First-principles data

We ran r²SCAN+rVV10 on CaSnS2F (P4/nmm) and found that its cell volume per atom is 20 Å³ per atom.
When TiNiSb (F-43m) is calculated with r²SCAN, the cell volume per atom is 17 Å³ per atom. Experiment gives TiNiSb (F-43m) a volume of 16.87 Å³/atom (diffraction).
We ran rVV10 on Ag2RuBr6 (R-3) and found that its cell volume per atom is 27 Å³ per atom.
When Li2AcCu9 (R-3m) is calculated with r²SCAN, the cell volume per atom is 15 Å³ per atom.
We ran r²SCAN on WFe3Al2 (P4/mmm) and found that its cell volume per atom is 13 Å³ per atom.
When CsUV3O11 (P2_1/c) is calculated with r²SCAN+rVV10, the cell volume per atom is 14 Å³ per atom. When CsUV3O11 (P21/c) is measured, the volume is 14.70 Å³/atom (diffraction).
We ran r²SCAN+rVV10 on Zn2AuSbO6 (P2_1/c) and found that its cell volume per atom is 12 Å³ per atom.
When MgTi2O4 (Cmcm) (+1.5% biaxial strain in the (001) plane) is calculated with PET-OMAD-S (machine-learned potential), the cell volume per atom is 10 Å³ per atom.